SrAl2Te4 [I422, #97] | r2SCAN+rVV10 | mean atoms-in-molecules (AIM) charge on Sr 1.53 e | mean atoms-in-molecules (AIM) charge on Al 2.00 e | mean atoms-in-molecules (AIM) charge on Te -1.38 e
SbB4N5 [I-4, #82], on the lattice of AlB4N5 | DFT (PBEsol) | mean nearest-neighbor separation 1.594 Å | average Sb-site bond length (4 nearest neighbors) 2.094 Å
CaWS4 [I41/a, #88] | HSE06 hybrid DFT | calculated electronic band gap 1.70 eV
LiNbW3S8 [P63/mmc, #194] | r2SCAN meta-GGA | net magnetization 0.00 μB per atom
Cs3Sb2I9 (caesium antimony iodide) [P-3m1, #164] | r2SCAN+rVV10 (remark: has imaginary modes; without LO-TO splitting) | highest optical phonon frequency at Γ 168 cm-1; vs experiment: highest zone-centre phonon 166.3 cm⁻¹ (layered polymorph, powder, 300 K, Raman spectroscopy)
Ca2AuMg [P4/mmm, #123] | PET-OMAD-S (machine-learned potential) | lowest zone-center optical phonon frequency (negative if imaginary) 27.11 cm-1
LiTlMgBr4 [P21/m, #11] | r2SCAN+rVV10 | V_zz(Li) -0.054 ×10²¹ V/m² | EFG asymmetry (Li) 0.22 | Li quadrupolar coupling constant C_Q (absolute value) 0.053 MHz | highest zero-field quadrupole resonance frequency of the Li nuclei 0.026 MHz | V_zz(Tl) -6.48 ×10²¹ V/m² | EFG asymmetry (Tl) 0.02
RbSrMgBr5 [C2/c, #15] | r2SCAN+rVV10 | mean atoms-in-molecules (AIM) charge on Rb 0.87 e | mean atoms-in-molecules (AIM) charge on Sr 1.60 e | mean atoms-in-molecules (AIM) charge on Mg 1.70 e | mean atoms-in-molecules (AIM) charge on Br -0.83 e
Ba4As2S [I-42d] | r2SCAN+rVV10 and r2SCAN | vibrational frequency with the highest IR intensity 99 cm-1 | I_IR of the strongest band 535 km/mol | total IR intensity 2340 km/mol | highest polar longitudinal optical phonon frequency 207 cm-1
YCdIn [P63mc] | r2SCAN meta-GGA | density of states at the Fermi level 0.15 per eV per atom
K3Tl(SO4)2 [P-3m1, #164] | r2SCAN meta-GGA | 3p-projected electron count per S site in the occupied bands 1.2 | occupied S 3p band center relative to the valence band maximum -5.94 eV | 2p-projected electron count per O site in the occupied bands 4.9 | occupied O 2p band center relative to the valence band maximum -2.69 eV
film of copper monotelluride (001) (Pmmn) on FeAl6 (111) (Cmcm) | r2SCAN+rVV10 | work of separation W_sep 0.51 J m-2 | shortest interatomic distance across the interface 2.62 Å | work function difference (CuTe minus FeAl6) 0.09 eV
pyrite-type RuS2 [Pa-3], at 600 K | r2SCAN meta-GGA | median MFP of heat-carrying phonons 43 nm | median group velocity of heat-carrying phonons 4.1 km s⁻¹ | median heat-carrier lifetime 9.7 ps
TiCoIn [P-62m, #189] | r2SCAN meta-GGA | intraband plasma frequency 1.78 eV | RMS Fermi velocity 1.78 ×10⁵ m/s | ρ·λ 30.2 ×10⁻¹⁶ Ω m² | lowest plasma frequency ω_p 1.39 eV | largest principal value of ω_p 2.38 eV | figure of merit ρλ along the optimal transport axis 17.7 ×10⁻¹⁶ Ω m²
CaPaSb2 [P4/mmm, #123], (1 1 0) surface | r2SCAN meta-GGA | surface energy σ 0.57 J m-2
Cu2CdO4 [I41/a, #88] | r2SCAN+U | net magnetization 0.00 μB per atom